Experimental results

| compound | unit-cell volume, experimental |
|---|---|
| YPb3 (Pm-3m, 4 atoms per cell, diffraction) | 112.2 Å³, or 28.05 Å³ per atom |
| Co2SiO4 (spinel, Fd-3m, Z = 8, high-pressure form) | 539.4 Å³, or 9.63 Å³ per atom |
| Ti3Rh5 (Pbam, 16 atoms per cell, diffraction) | 227.9 Å³, or 14.24 Å³ per atom |
| Li2ThN2 (P-3, 15 atoms per cell, diffraction) | 196.6 Å³, or 13.11 Å³ per atom |